Researchers measured TiRuP (P-62m, 9 atoms per cell) and found that its volume of the conventional unit cell is 123 Å³.
Researchers measured CuMnP (orthorhombic Pnma, Pnma, 12 atoms per cell) and found that its volume of the conventional unit cell is 167 Å³.